Computed values

Compound	Space group	System	Functional	Remark	Result	lab value
Cd2LaInSi	I4mm	-	DFT (r2SCAN)	doubtful	atomic volume 23.9 Å^3/atom	-
MnCo	Pm-3m	-	DFT (PBEsol)	-	atomic volume 11.1 Å^3/atom	-
Si2Se	Cmcm	P on Se's site	hybrid DFT (HSE06)	-	acceptor level (0/-) above Ev 0.28 eV; acceptor level (0/-) below Ec 0.22 eV	-
SrLa2TeO7	P21/c	-	DFT (r2SCAN)	-	C44 48.5 GPa; C55 64.9 GPa; C66 67.0 GPa; C15 -2.5 GPa; C25 -5.5 GPa; C35 -16.5 GPa	-
anti-B-sesquioxide-type Mg3N2	-	-	DFT (r2SCAN)	-	per-atom electron population of the occupied N(2p) states 5.0; centroid of the occupied N 2p PDOS (E_VBM = 0) -1.77 eV	-
CdZnGe2As4 (001)	I-4	outermost layer half a layer of As, subsurface ZnGe and, on the other side, outermost layer half a layer of As, subsurface CdGe	DFT (r2SCAN)	-	average surface formation energy 0.73 J/m2; mean tensile surface stress averaged over in-plane directions 1.0 N/m	-
In	Fm-3m	(111) surface	r2SCAN+rVV10	-	electron work function 3.96 eV	In (I4/mmm): work function 4.12 eV
La3PS2	C2/m	-	PET-MAD-S 1.6 (machine-learned potential)	-	bulk modulus K 80 GPa	-
MgGa2S4	C2/c	-	PBE+D3	-	enthalpy of formation -0.96 eV/atom	-
rock-salt MgS	Fm-3m	electrons	r2SCAN + SOC	-	maximum PF/τ at 300 K 7.7 ×10¹⁰ W/(m K² s); maximum PF/τ at 600 K 21 ×10¹⁰ W/(m K² s); maximum PF/τ at 900 K 39 ×10¹⁰ W/(m K² s)	-
Ti3SnO7	P21/m	O vacancy, site 2e at 0.34 0.25 0.45	hybrid DFT (HSE06)	further charges may be stable; By its imaginary polar vibration the perfect crystal would distort at 0 K, and these numbers are for the undistorted form	transition level (2+/0) above Ev 2.08 eV; transition level (2+/0) below Ec 0.45 eV	-
BaLa2VN4	Cmcm	-	DFT (r2SCAN)	-	ρλ along the worst axis 41.2 ×10⁻¹⁶ Ω m²; current spin polarization 15 %	-